## Al–N–O glass (42.9 at.% Al, 14.3 at.% N and 42.9 at.% O), Eu_Al defect, mean over sites
DFT-HSE06 results
remark: this method missed its lab check in oxides; a learned potential made the glass; only 3 of 6 sites gave a value
vertical charge transition level above the VBM, charge +1 to 0: 2.10 eV
vertical transition level (+1 → 0), depth below the conduction band minimum: 2.68 eV

## Ba2NiPt6Si (R-3m)
DFT-r2SCAN results
average Bader volume of Ba: 24.4 Å3
average Bader volume of Ni: 11.5 Å3
average Bader volume of Pt: 22.4 Å3
average Bader volume of Si: 10.5 Å3

## rock-salt TaC (Fm-3m)
DFT-r2SCAN results
Eliashberg coupling constant λ: 0.96
partial λ of the lowest three phonon branches relative to λ_tot: 81 %
superconducting transition temperature: 11 K
anisotropic Tc: 12 K
Tc^McMillan: 13 K
Tc^AD: 13 K
experiment: electron–phonon coupling constant = 0.65 (rock salt, powder, by McMillan's formula, specific heat and Tc with McMillan formula), superconducting temperature = 10 K (face-centred cubic)

## SrY2Si3O10 (P-1)
DFT-HSE06 results
calculated smallest valence-to-conduction band separation at the same k-point: 6.95 eV
calculated fundamental gap including spin–orbit effects: 6.82 eV

## Zr3P (Cmcm)
DFT-r2SCAN results
K0: 124 GPa

## Au4Ag7Sb (C2/m), V_Ag^{0} defect (site 1 of 4), 36-atom cell, from the pure elements
DFT-r2SCAN results
defect formation enthalpy ΔHf: 0.77 eV

## HfTi3C2As2 (P3m1)
SOGGA11 results
electronic density of states near the Fermi level (within about 0.4 eV): 0.568 states/eV per atom

## Sb–Se glass (10 at.% Sb and 90 at.% Se)
r²SCAN+rVV10 results
remark: a learned potential made the glass
volumetric mass density: 4.44 g/cm³

## BaSbAs (P21/m)
DFT-HSE06 results
remark: doubtful
electronic density of states near the Fermi level (within about 0.2 eV): 0.243 states/eV per atom

## O1-NiO2
r²SCAN+rVV10 with HSE06 band edges results
p-type Fermi-level pinning energy relative to the valence band maximum: 1.27 eV
depth of the n-type pinning level below EC: -0.80 eV

## SrPdTe (P-6m2)
r²SCAN+rVV10 results
modulus of rigidity: 27.2 GPa
Young's modulus: 71.3 GPa
Poisson ratio: 0.31
crystal density: 6.76 g/cm³
B: 58.7 GPa
universal anisotropy index A^U: 0.47

## CO2 (P42/mnm), at 2 GPa
DFT (LDA) results
remark: doubtful
reciprocal of the direction-averaged inverse hole effective mass: 2.193 m0

## B7As3Sb4 (R3), -3.6% biaxial strain in the (0001) plane, other dimensions held
DFT-PBEsol results
electron band mass: 0.34 m0

## MgB7 (Imma), N_i defect
DFT-r2SCAN results
ΔV_rel(N_i): 10.7 Å3
change in total magnetization of the cell upon insertion of one N atom: 0.00 μB

## CaLaFeWO6 (P1)
r²SCAN+U results
remark: without LO-TO splitting
highest Γ-point phonon frequency: 764 1/cm

## CaMg2SbAs (P3m1)
HSE06 + spin-orbit coupling results
thermoelectric power of the undoped crystal at 900 K with density-of-states scattering: 252 uV/K

## CsMg4BiSb2 (P4/mmm)
r²SCAN+rVV10 shifted to the HSE06 gap results
n(E ⊥ c) at 589 nm: 3.56
RI at 589 nm (along c): 3.57

## La10Ga3Te3 (P-62m)
DFT-r2SCAN results
nearest-neighbour La–Ga distance: 3.18 Å
nearest-neighbour La–Te distance: 3.20 Å
closest La–La contact distance: 3.23 Å

## CaPb2RuO6 (P21/c), gap: HSE06, wavelength: 365, period: 100, width: 30, height: 150
Meep, on r²SCAN results
WGP extinction ratio at 365 nm: 8.8 dB
WGP transmittance at 365 nm: 73 %

## Na2Hg2IrO6 (C2/m)
r²SCAN shifted to the HSE06 gap results
calculated onset–gap separation (E_onset − E_gap): 0.05 eV
direct-transition absorption onset at α = 10 × 10⁴ cm⁻¹: 2.13 eV
maximum theoretical PV efficiency for a 0.5-micrometer-thick absorber (direct absorption only): 18.7 %

## YOF (Pnma)
GW (G0W0 from r²SCAN) results
calculated band gap: 7.47 eV
experiment: YOF (R-3m): band gap = 7.2 eV (powder)

## PdGeTe4 (P2/m)
r²SCAN+rVV10 results
interband imaginary permittivity ε″ at 3 eV: 5.4
interband imaginary permittivity ε″ at 5 eV: 4.7

## K3AlO3 (C2/m)
DFT-r2SCAN results
average Bader volume of K: 19.5 Å3
average Bader volume of Al: 3.7 Å3
average Bader volume of O: 19.3 Å3

## Ca2(BO3)Cl (P21/c)
DFT-r2SCAN results
elastic constant C44: 43.3 GPa
elastic constant C55: 24.4 GPa
elastic constant C66: 41.4 GPa
elastic constant C15: -1.7 GPa
elastic constant C25: 1.9 GPa
elastic constant C35: -5.3 GPa

## Cd2SeS (P3m1), F_S defect, in the growth that favours it most
r²SCAN+rVV10 with HSE06 band edges results
remark: further charges may be stable
formation energy E_f of the defect with charge +1 for a Fermi level at the top of the valence band: -0.20 eV
formation energy E_f of the defect with charge -1 for a Fermi level at the top of the valence band: 3.05 eV

## In4Te3 (Pnnm)
r²SCAN+rVV10 results
maximum phonon frequency: 205 1/cm
mean vibrational frequency: 91 1/cm
Debye temperature from the mean phonon frequency: 175 K
largest phonon DOS gap: 32 1/cm
vibrational energy at 0 K: 17.0 meV atom⁻¹
specific heat cv at 298 K: 0.203 J g⁻¹ K⁻¹

## MgLaAgPb2 (I-4m2)
DFT-HSE06 results
mean atomic volume: 27.2 Å³/atom

## AlAs0.0625Sb0.9375/Al0.3125Ga0.6875Sb heterojunction, (001) orientation, at the in-plane lattice constant of GaSb
HSE06 + spin-orbit coupling results
band offset CBM(Al0.3125Ga0.6875Sb) − CBM(AlAs0.0625Sb0.9375): -0.168 eV
band offset VBM(AlAs0.0625Sb0.9375) − VBM(Al0.3125Ga0.6875Sb): -0.350 eV
calculated Eg(AlAs0.0625Sb0.9375): 1.502 eV
calculated Eg(Al0.3125Ga0.6875Sb): 0.984 eV

## Mg2Zr3Rh3 (P63/mcm)
DFT-r2SCAN results
R(450 nm): 56 %
R(550 nm): 58 %
R(633 nm): 59 %
R(650 nm): 59 %

## Hg4TeSeS2 (I-42m), (110) surface plane, top layer Hg, then 2 S and, on the other side, top layer Hg2TeSe, then Hg
r²SCAN+rVV10 results
mean surface energy γ: 0.30 J/m^2
mean direction-averaged surface stress (tensile positive): 0.3 N/m

## Rb3Fe2I8 (P1)
DFT-HSE06 results
largest unsigned sphere-projected magnetic moment among iron sites: 3.88 μB
largest unsigned sphere-projected magnetic moment among iodine sites: 0.13 μB

## CaZnGa2Si (Imm2)
DFT-HSE06 results
calculated band gap: 0.00 eV